Computed values

- UO2Cl (Cmcm): r2SCAN meta-GGA total magnetic moment per atom 0.00 μ_B/atom
- lead bismuth indium telluride PbBiInTe4 (P3m1): r²SCAN+rVV10 ΔH_f -0.36 eV atom⁻¹
- ordered InSe0.5S0.5 (P63mc), isolated sheet, 1 monolayer: rVV10 cleavage energy 0.31 J m⁻²
- Ti3NbN4 (P4/mmm): r2SCAN meta-GGA computed band gap 0.00 eV
- Ca2NH (R-3m): r2SCAN meta-GGA total magnetic moment per atom 0.00 μ_B/atom
- YZnGaO4 (R3m): HSE06 hybrid DFT volume 12.3 Å3/atom
- lead oxide PbO (P4/nmm): rev-vdW-DF2 ΔH_f -1.19 eV atom⁻¹ [measured: formation enthalpy -219 kJ/mol (litharge, 298 K)]
- barium hafnium oxide Ba2Hf3O8 (Cmmm): r²SCANh computed direct gap E_g^dir 5.03 eV, D_calc 8.37 g/cc, energy relative to the most stable decomposition products 34 meV per atom
- ordered In0.5Ga1.5O3 (R3): r2SCAN meta-GGA electron band mass 0.24 mₑ
- demicheleite-(I) (BiSI) (Pnma), start: r²SCAN: GW (G0W0 from r²SCAN) computed band gap 2.69 eV [measured: band gap 1.5 eV (powder, room-temperature diffuse reflectance)]
- LaI2Br (P-1), no spin: r²SCAN+rVV10 D_calc 5.37 g/cc, E_coh per atom 4.08 eV atom⁻¹
- TaSiC2 (P3m1): DFT (PBEsol) D_calc 7.946 g/cc, mean nearest-neighbor separation 1.963 angstrom, a 3.207 angstrom, length of lattice vector c 16.41 angstrom, Ta-site bond length averaged over the 4 nearest neighbours 2.066 angstrom
- CdHgZnTe3 (Imm2): GLLB-SC harmonic mean of the directional hole effective masses 0.109 mₑ
- Bi4Te2S (R-3m): vdW-DF-cx volume 31.8 Å3/atom
- lithium barium titanium oxide Li2BaTiO4 (I-42m): r2SCAN meta-GGA D_calc 4.11 g/cc, energy relative to the most stable decomposition products 25 meV per atom, E_coh per atom 5.52 eV atom⁻¹
- Cu3Au-type Pt3Zn: DFT (PBEsol) a 3.875 angstrom, D_calc 18.57 g/cc, mean nearest-neighbor separation 2.740 angstrom, mean nearest-neighbour (NN) distance of zinc for a coordination number of 12 2.740 angstrom [measured: a = 3.89 Å (L1_2, stable below about 800 C)]
- scandium oxide Sc2O3 (R3m), +2.4% strain along [11-20], no Poisson relaxation: r2SCAN meta-GGA (remark: doubtful) electron band mass 0.89 mₑ
- lithium iron scandium sulfide LiFeScS3 (Cmc21): r²SCAN+rVV10 maximum spin polarization of the current over all directions 0.0 %, largest altermagnetic band splitting 0.00 eV, average altermagnetic spin splitting 0.000 eV, energy gain of the most stable altermagnetic configuration over the lowest non-altermagnetic one -133.1 meV per magnetic atom
- strontium gallium iodide SrGa2I4 (Cmcm): r²SCAN+rVV10 ΔH_f -0.94 eV atom⁻¹
- LiNbO2 (P63/mmc), at 4 GPa: r2SCAN meta-GGA harmonic mean of the directional hole effective masses 0.617 mₑ
- Au (Fm-3m): DFT-LDA single-crystal elastic constant C44 52.91 GPa, direction-averaged Drude plasma frequency 9.121 eV, bulk resistivity × MFP, directional mean 8.309 10⁻¹⁶ Ω m², polycrystalline Poisson's ratio ν (Hill average) 0.425, longitudinal sound velocity v_l (polycrystalline) 3.448 km s⁻¹, aggregate shear-wave velocity V_S 1.245 km s⁻¹ [measured: C44 42.3 GPa, plasma energy 9.1 eV (Drude model parameter), Poisson's ratio 0.43, longitudinal speed of sound 3.291 km/s (298 K, quasi-isotropic), transverse speed of sound 1.2 km/s (polycrystal, 295 K)]
- LuBi2ScO6 (R3): HSE06 hybrid DFT computed direct gap E_g^dir 4.35 eV
- NaNCO (R3m), +0.75% biaxial strain in the (0001) plane: MACE-MPA-0 (machine-learned potential) energy relative to the unstrained structure 0.209 meV per atom, mean in-plane stress σ_∥ (positive = tensile) 0.290 GPa
- Ti-Pt-Bi compound Ti4PtBi2 (I4/mcm): r2SCAN meta-GGA computed band gap 0.00 eV
- calcium gallium nitride CaGa2N2 (P63/mmc): HSE06 with spin-orbit coupling where it matters electron band mass 0.22 mₑ
- Li3H2F (Cmcm): r2SCAN meta-GGA (remark: without LO-TO splitting) ω_max(Γ) 1138 cm^-1
- TlBa2SbO6 (P-3m1): r2SCAN meta-GGA D_calc 7.47 g/cc, energy relative to the most stable decomposition products 43 meV per atom, E_coh per atom 4.64 eV atom⁻¹
- α-LiAlO2, under uniaxial strain of -1.5% in the [0001] direction: rigid-ion Morse (force field) energy relative to the unstrained structure 1.426 meV per atom, uniaxial tensile stress (negative in compression) -3.848 GPa
- calcium lead iridium oxide Ca2PbIrO6 (P21): a learned potential, harmonic, on a structure that the potential relaxed and DFT didn't lowest Γ-point optical phonon frequency from a machine-learned potential (negative if imaginary) 58 cm^-1, maximum phonon frequency at Γ from a machine-learned interatomic potential (no NAC) 705 cm^-1, lowest cell-doubling zone-boundary phonon frequency (MLIP, imaginary modes shown as negative) 24 cm^-1, MLIP minimum phonon frequency ω_min (negative if imaginary, otherwise 0) 0 cm^-1, highest phonon frequency from a machine-learned interatomic potential 705 cm^-1, average phonon frequency from a machine-learning interatomic potential 308 cm^-1
- PbCdSe2 (R-3m): DFT-LDA ΔH_f -0.49 eV atom⁻¹
- ordered In0.5Ga0.5Se (Pmn21): r²SCAN+rVV10 total magnetic moment per atom 0.00 μ_B/atom
- FeB3O6 (P63/m), double counting: following, kelvin: 600: PBEsol+DMFT at 600 K magnetic-ion share of the DMFT DOS at the gap edge where that share is smaller (0 if gapless or if a wide band sets the gap) 51 %